{"compound": "zinc-blende GaAs", "system": "tin on the gallium site adjacent to tellurium on the arsenic site", "method": "r2SCAN", "metastable (+1/+2) double donor level above the valence band [eV]": 1.04, "metastable (0/+1) donor level above the valence band [eV]": 0.81}
{"compound": "WPt8", "space_group": "I4/mmm", "method": "HSE06", "lowest Γ-point phonon frequency excluding acoustic modes (imaginary reported as negative) [cm-1]": 82.06}
{"compound": "OsPS", "space_group": "P21/c", "method": "r2SCAN", "one-dimensional rms displacement of Os atoms at 298 K [angstrom]": 0.043, "one-dimensional rms displacement of P atoms at 298 K [angstrom]": 0.054, "one-dimensional rms displacement of S atoms at 298 K [angstrom]": 0.053}
{"compound": "BaZnInSn2", "space_group": "I-4m2", "method": "r2SCAN", "plasma frequency [eV]": 4.12, "r.m.s. Fermi speed [×10⁵ m/s]": 8.98, "bulk resistivity × electron mean free path [×10⁻¹⁶ Ω m²]": 28.1, "plasma frequency along the direction where it is lowest [eV]": 1.93, "largest principal plasma frequency [eV]": 4.86, "resistivity–mean free path product along the best axis [×10⁻¹⁶ Ω m²]": 21.1}
{"compound": "La2Co2Sn", "space_group": "C2/c", "method": "r2SCAN", "D(EF) [per eV per atom]": 0.64}
{"compound": "ZnS0.967O0.033", "space_group": "P63mc", "system": "random solid solution", "method": "HSE06", "calculated bandgap energy [eV]": 3.20}
{"compound": "CuMnHfSe4", "space_group": "Imma", "system": "T = 300 K", "method": "r2SCAN", "remark": "metallic, and in good metals electrons carry most of the heat; the lattice part leaves out scattering by electrons, so may be too high", "lattice thermal conductivity along the a axis within a single 100 nm grain [W/mK]": 2.1, "intragranular κ_lat along the b axis (grain size 100 nm) [W/mK]": 1.5, "phonon thermal conductivity in the c direction inside one 100 nm grain [W/mK]": 1.2}
{"compound": "HfPd3", "space_group": "R-3m", "experiment": "HfPd3 (P63/mmc): formation enthalpy = -354 kJ/mol", "method": "r2SCAN", "formation energy per atom [eV/atom]": -0.87}
{"compound": "YMg4Pd5", "space_group": "P4/mmm", "method": "r2SCAN", "D(EF) [per eV per atom]": 0.41}
{"compound": "AgTeO3", "space_group": "P21/m", "system": "n-type carriers", "method": "r²SCAN + spin-orbit coupling", "Seebeck coefficient at 300 K and a carrier concentration of 1e+18 cm⁻³ [μV/K]": -583, "Seebeck coefficient at 300 K and a carrier concentration of 1e+19 cm⁻³ [μV/K]": -385, "Seebeck coefficient at 300 K and a carrier concentration of 1e+20 cm⁻³ [μV/K]": -190, "Seebeck coefficient at 300 K and a carrier concentration of 1e+21 cm⁻³ [μV/K]": -46}
{"compound": "CeMo6S8", "space_group": "R-3", "system": "at 300 K", "method": "r2SCAN", "phonon frequency at which cumulative κ_lat reaches 50% of the total [cm-1]": 48, "phonon frequency at which cumulative κ_lat reaches 90% of the total [cm-1]": 121}
{"compound": "Si33.8Al3.8O40.6N21.8 glass", "method": "HSE06", "remark": "a learned potential made the glass", "calculated bandgap energy with band tails included [eV]": 4.566}
{"compound": "Cr2Ni5Rh2", "space_group": "C2/m", "method": "r2SCAN", "average volume of chromium atoms by Bader partitioning [Å^3]": 9.7, "average volume of nickel atoms by Bader partitioning [Å^3]": 11.2, "average volume of rhodium atoms by Bader partitioning [Å^3]": 15.2}
{"compound": "orthorhombic HoAlO3", "method": "r2SCAN", "shortest Al–O bond length [angstrom]": 1.90, "shortest Ho–O bond length [angstrom]": 2.23}
{"compound": "C12H10N2O4SZn", "space_group": "C2/c", "system": "(010) surface plane, top layer 2 O, then S, 2 O, a half layer of H, Zn, C2H2, C2N2 and C4H2", "method": "r²SCAN+rVV10", "cleavage energy [meV Å⁻²]": 54.6, "occupied surface-state energy relative to the VBM [eV]": 1.92, "mean of the two principal surface stresses (tension positive) [N/m]": -0.3}
{"compound": "Ga/Hf-doped SnO2 glass (16 cation % Ga and 8 cation % Hf)", "method": "r2SCAN", "remark": "a learned potential made the glass", "static dielectric constant ε0": 15.753}